Computed values

| Formula | Symmetry | Case | Method | Remark | Result | expt. |
|---|---|---|---|---|---|---|
| Cd2LaRh | Cmcm | +1% uniaxial strain along [010] | DFT-PBEsol | - | electronic DOS in a window of about ±0.2 eV centered on the Fermi energy 0.551 states/eV per atom; strain energy 0.691 meV per atom; uniaxial stress (tension positive) 1.105 GPa | - |
| LaYAg | I4mm | - | DFT-r2SCAN | - | formation energy -0.18 eV atom⁻¹ | - |
| Sc5Ni4Ge6 | Immm | - | DFT-r2SCAN | - | closest Ni–Ge contact distance 2.35 angstrom; closest Sc–Ge contact distance 2.66 angstrom | - |
| Ba6TeSe5 | C2/m | at 300 K | r²SCAN+rVV10 | - | frequency below which phonons contribute 50% of κL 45 cm-1; frequency below which phonons contribute 90% of κL 87 cm-1 | - |
| ReO3-type FeF3 | Pm-3m | spins parallel | OFR2 | - | net magnetization 1.25 μ_B/atom | - |
| C19H12O2S2 | C2/c | - | r²SCAN+rVV10 | - | EFG tensor eigenvalue Vzz for O -16.5 ×10²¹ V/m²; oxygen electric field gradient (EFG) asymmetry parameter 0.05; absolute value of eQV_zz/h at the oxygen nucleus 10.2 MHz; highest pure quadrupole resonance frequency of oxygen 3.06 MHz; EFG tensor eigenvalue Vzz for S 16.6 ×10²¹ V/m²; sulfur electric field gradient (EFG) asymmetry parameter 0.72 | - |
| CsSc(HPO4)2 | P21/c | - | DFT-r2SCAN | - | E_hull 0.0 meV per atom; atomisation energy per atom 5.27 eV atom⁻¹; crystal density 3.39 g/cc | - |
| MoB2O6 | P2/c | - | DFT-r2SCAN | - | elongation of the equilibrium crystal shape 1.11; flatness of the Wulff polyhedron 1.9; dominant facet family's share of the equilibrium crystal shape (ECS) area 42 %; Wulff-averaged surface energy 0.20 J m-2; formation energy of a 5 nm nanoparticle -2.271 eV atom⁻¹; Wulff crystal sphericity 0.79 | - |
| Ti2HgCl4 | C2/m | - | DFT (LDA) | - | Debye temperature from elastic constants 208.3 K | - |
| TlHg3Cd3GeSb3Se12 | R3 | - | DFT-HSE06 | - | computed smallest direct band-gap energy Eg,dir 2.41 eV | - |
| Ca4PdPt | C2/c | - | DFT-r2SCAN | - | interband part of Im ε(ω) at a photon energy of 3 eV 4.5; interband part of Im ε(ω) at a photon energy of 5 eV 3.9 | - |
| Sc4Mg3Ga | P4/mmm | - | DFT-r2SCAN | - | B0 57 GPa | - |
| CuMn2InS4 | I-42m | on the lattice of CuMn2InSe4 | DFT-PBEsol | - | electron effective mass 0.27 mₑ | - |
| GdTaO4(001) [P2/c] on CaTiO3(010) [Pnma] | - | - | r²SCAN+rVV10 | - | interfacial work of separation 2.04 J m-2; shortest nearest-neighbour distance across the interface 2.09 angstrom; dipole potential step across the interface 3.18 eV | - |
| chalcopyrite ZnGeN2 | - | - | PET-OMat-S+D3(BJ) (machine-learned potential) | - | lowest optical phonon frequency at Γ (imaginary shown as negative) 163.9 cm-1 | - |
| Ba3Al2Sb4 | Pnma | - | r²SCAN+rVV10 | - | closest Al–Sb contact distance 2.68 angstrom; closest Ba–Sb contact distance 3.41 angstrom | - |
| ScPd4 | Imma | - | DFT-r2SCAN | - | interband part of Im ε(ω) at a photon energy of 0.5 eV 36; interband part of Im ε(ω) at a photon energy of 0.75 eV 33; interband part of Im ε(ω) at a photon energy of 1 eV 36; interband part of Im ε(ω) at a photon energy of 1.25 eV 30; interband part of Im ε(ω) at a photon energy of 1.5 eV 28; interband part of Im ε(ω) at a photon energy of 2 eV 27 | - |
| WZ InP | - | fluorine in an interstitial position | r²SCAN+rVV10, against HSE06's band edges | - | donor ionisation energy (EC − ED) 1.38 eV; acceptor ionisation energy (EA − EV) 0.10 eV; distance of the deepest charge transition level from the closer band edge 0.10 eV | - |
| alphaII-VO(PO4) | - | - | r²SCAN+rVV10 | - | formation energy -2.48 eV atom⁻¹ | VO(PO4) (phase not stated): formation enthalpy -1658.5 kJ/mol (298 K) |
| Na2LiTlI4 | Cmmm | - | DFT (LDA) | doubtful: the cell and its end members may not have kept one structure | mixing energy relative to Na3TlI4 and Li3TlI4 in the Cmmm structure -11.60 meV per atom | - |
| SrSn(010) [Cmcm] on CdSe(10-10) [P63mc] | - | - | r²SCAN+rVV10 | this method failed a lab check: work of separation | interfacial work of separation 0.88 J m-2 | - |
| BeCN2 | I-4m2 | oxygen at the nitrogen position | r²SCAN with HSE06 band edges | - | ZPL (h⁺ capture at q = 0) 2.53 eV; classical barrier height Eb for nonradiative h⁺ capture at q = 0 0.02 eV | - |
| kotoite-type Mg3(BO3)2 | - | - | DFT-r2SCAN | - | static relative permittivity 7.1 | static permittivity 7.2 (powder, microwave dielectric measurement) |
| ZnPtF6 | R-3 | indium at the zinc position | DFT-HSE06 | further charges may be stable | E(0/1+) - E_VBM 3.21 eV; E_CBM - E(0/1+) 1.15 eV | - |
| RaAu2Cl6 | Immm | - | DFT-HSE06 | - | V/N 29.3 Å³ per atom | - |
| ScZr3Cu4 | P4/mmm | (110) surface, 9.1 Å film | DFT-PBEsol | - | surface formation energy 1.63 J m-2 | - |
| MgBr2(0001) [P-3m1] on HfSe3(001) [P21/m] | - | - | r²SCAN+rVV10 | - | interfacial work of separation 0.220 J m-2; shortest nearest-neighbour distance across the interface 3.66 angstrom; dipole potential step across the interface -0.0285 eV | - |
| Hf2AuAl2 | C2/m | - | DFT-r2SCAN | - | plasma frequency ωp 3.27 eV; vF,rms 4.68 ×10⁵ m/s; ρ0λ product 22.4 ×10⁻¹⁶ Ω m²; minimum plasma frequency 2.85 eV; ωp,max 3.76 eV; electrical resistivity times electron mean free path (ρ·λ) for transport along the best axis 17.4 ×10⁻¹⁶ Ω m² | - |
| Zn4SSe2Te | I-42m | - | Stillinger-Weber (force field) | - | C44 41.06 GPa; Voigt-Reuss-Hill Poisson ratio ν_VRH 0.308; longitudinal acoustic velocity (polycrystalline average) 4.861 km s⁻¹; transverse elastic wave velocity in the polycrystal 2.561 km s⁻¹; Debye temperature from elastic constants 297.5 K | - |
| MgTa2N4 | Cmcm | mobile holes (h⁺) | HSE06 with spin–orbit coupling | - | Seebeck coefficient at 300 K and a carrier concentration of 1e+18 cm⁻³ 388 μV/K; Seebeck coefficient at 300 K and a carrier concentration of 1e+19 cm⁻³ 199 μV/K; Seebeck coefficient at 300 K and a carrier concentration of 1e+20 cm⁻³ 68 μV/K; Seebeck coefficient at 300 K and a carrier concentration of 1e+21 cm⁻³ 62 μV/K | - |
| MoPd2 | I4/mmm | - | DFT-r2SCAN | - | C33 321.4 GPa; C44 112.9 GPa; Voigt-Reuss-Hill Poisson ratio ν_VRH 0.308; longitudinal acoustic velocity (polycrystalline average) 5.486 km s⁻¹; transverse elastic wave velocity in the polycrystal 2.887 km s⁻¹; Debye temperature from elastic constants 390.2 K | - |
| ordered SnTe0.5Se0.5 | P21/m | temperature: 900, bands: hse06, carriers: electrons, doping: 19 | phonons at Γ and the response to a field (r²SCAN+rVV10) | - | static dielectric constant εs (AMSET input) 34.1; effective polar phonon energy 19 meV | - |